DFT results

NbW4MoC6 [#187] by PBEsol+SOC => density of states within about 0.4 eV of the Fermi level 0.277 states/eV per atom
WFe2Ni [#123] by TASK (remark: doubtful) => magnetic moment 0.56 μB/atom
KHgSbTe3 [Cmc21] by r2SCAN+rVV10 => quadrupole coupling size (Sb) 17.7 MHz, highest NQR line (Sb) 5.29 MHz
La2PdZn4Si3 [#115] by r2SCAN meta-GGA => unscreened plasma energy of free electrons 3.40 eV, least unscreened plasma energy over polarisations 2.15 eV, lowest plasmon 13.99 eV, sunlight absorbed by an opaque piece 45 %, daylight through a 10 nm film 19 %, width of hyperbolic range 0.00 eV
CdSc2Zr [P4/mmm], +2.25% biaxial strain in the (001) plane by r2SCAN meta-GGA => volume 23.3 Å³/atom
Sc3Zr3In2 [#47] by r2SCAN meta-GGA (remark: metallic, and in good metals electrons carry most of the heat) => bulk over shear modulus 1.67, longitudinal sound speed 4.90 km/s, transverse sound speed 2.82 km/s, mean sound speed 3.14 km/s, Debye temperature 330 K, minimum lattice thermal conductivity 0.73 W/(m K)
BaTiO3 [C2221] by r2SCAN meta-GGA => volume 13.7 Å³/atom [measured: BaTiO3 (R3m): volume 12.84 Å³/atom (diffraction)]
La5Al2Ge2 [Cmce] by r2SCAN meta-GGA => states at the Fermi level 0.51 per eV per atom
SrF2(110) [Fm-3m] on top of Ga2O3(100) [C2/m] by r2SCAN+rVV10 with HSE06 band edges => valence offset (film less substrate) -2.08 eV, conduction offset (film less substrate) 2.82 eV
La3Cu3Bi4 [#220] by r2SCAN meta-GGA => theoretical least direct gap 0.47 eV
Rb2AgCl3 [Pnma], (101) surface, ending in Rb over Cl, Cl and Cl by r2SCAN+rVV10 => surface energy 0.29 J/m2
Sc2SbS [#62] by the bands' velocities (r2SCAN, with PBEsol's spin-orbit correction) => plasma energy in r2SCAN 2.24 eV
NiAu6Zn3 [P21/m] by r2SCAN meta-GGA => mean Bader charge (Ni) 0.27 e, mean Bader charge (Au) -0.37 e, mean Bader charge (Zn) 0.65 e
aluminium arsenite [#148] by r2SCAN+D4 => exfoliation energy 14.7 meV/Å², exfoliation energy without the dispersion term 2.2 meV/Å²
ScIrIn [P-62m] by r2SCAN meta-GGA => interband ε2 (0.5 eV) 61, interband ε2 (0.75 eV) 36, interband ε2 (1 eV) 23, interband ε2 (1.25 eV) 22, interband ε2 (1.5 eV) 14, interband ε2 (2 eV) 16
zinc-blende GaN [F-43m] by r2SCAN+rVV10 => lattice thermal conductivity along a at 300 K by the Boltzmann equation in r2SCAN 234.01 W/(m K), lattice thermal conductivity along b at 300 K by the Boltzmann equation in r2SCAN 234.01 W/(m K), lattice thermal conductivity along c at 300 K by the Boltzmann equation in r2SCAN 234.01 W/(m K), free path beyond which half of the heat is carried at 300 K by the Boltzmann equation in r2SCAN 293.2 nm, mean lattice thermal conductivity with one isotope of each element at 300 K by the Boltzmann equation in r2SCAN 334.42 W/(m K), share of the heat-carrying phonons' scattering that is by four-phonon collisions at 300 K by the Boltzmann equation in r2SCAN 6.0 % [measured: GaN (P63mc): thermal conductivity 2 W/(cm K) (single crystal, 1e+18 carriers per cm³, in the basal plane, 298 K, n-type, laser flash), thermal conductivity 2 W/(cm K) (single crystal, 1e+18 carriers per cm³, along c, 298 K, n-type, laser flash)]